Calculated properties

When Ba2LaInTe4 in P2/m, No. 10 is calculated with HSE06, the calculated least direct gap is 1.02 eV, the calculated band gap with spin-orbit coupling is 0.39 eV and the calculated least direct gap with spin-orbit coupling is 0.99 eV. We ran r2SCAN on RhAsS in P2_13, No. 198 and found that its calculated least direct gap is 1.75 eV. We ran HSE06 on CsGdTe4 in P4/nbm, No. 125 and found that its calculated least direct gap is 0.90 eV and its calculated band gap with spin-orbit coupling is 0.73 eV. We ran HSE06 on Sr3Se2O9 in P63/mmc and found that its calculated least direct gap is 3.95 eV. We ran HSE06 on Cs2RbKV2O7 in C2/m, No. 12 and found that its calculated least direct gap is 5.26 eV and its calculated band gap with spin-orbit coupling is 5.14 eV. We ran HSE06 on C3H10BF4N in P21/m and found that its calculated least direct gap is 10.06 eV and its calculated band gap with spin-orbit coupling is 10.04 eV. When TaOI2 in C2/m, No. 12 is calculated with HSE06, the calculated least direct gap is 1.86 eV, the calculated band gap with spin-orbit coupling is 1.63 eV and the calculated least direct gap with spin-orbit coupling is 1.78 eV. We ran G0W0 from r²SCAN on cubic CsSnCl3 in Pm-3m (on the r2SCAN+rVV10 structure) and found that its calculated least direct gap is 1.87 eV. Experiment gives CsSnCl3 (Pm-3m) a band gap of 2.83 eV (cubic perovskite, powder, 300 K, UV-visible diffuse reflectance). We ran HSE06 on SrGa2O4 in P6_3, No. 173 and found that its calculated least direct gap is 4.80 eV. We ran r²SCANh on Cu2MnF6 in C2/m, No. 12 and found that its calculated least direct gap is 1.53 eV, its density is 4.34 g/cm³ and its energy above competing phases is 68 meV/atom. When C10H16CoN2O4S4 in P2_1/c, No. 14 is calculated with HSE06, the calculated least direct gap is 3.85 eV. We ran GW (G0W0 from r²SCAN) on HgZn3S4 in P-43m, No. 215 and found that its calculated least direct gap is 2.59 eV, its quasiparticle weight at valence top is 0.77, its quasiparticle weight at conduction bottom is 0.80, its calculated band gap with spin-orbit coupling is 2.58 eV and its calculated least direct gap with spin-orbit coupling is 2.58 eV. We ran r2SCAN on AcRuO4Cl in C2/m and found that its calculated least direct gap is 1.06 eV and its calculated band gap with spin-orbit coupling is 1.04 eV. We ran r2SCAN on Co3RhS6 in R-3, No. 148 and found that its calculated least direct gap is 0.12 eV. When SrSnTeSe in Pmm2 is calculated with HSE06, the calculated least direct gap is 0.89 eV, the calculated band gap with spin-orbit coupling is 0.56 eV and the calculated least direct gap with spin-orbit coupling is 0.68 eV. We ran HSE06 on BaBe2MnF8 in C2/m, No. 12 and found that its calculated least direct gap is 5.94 eV.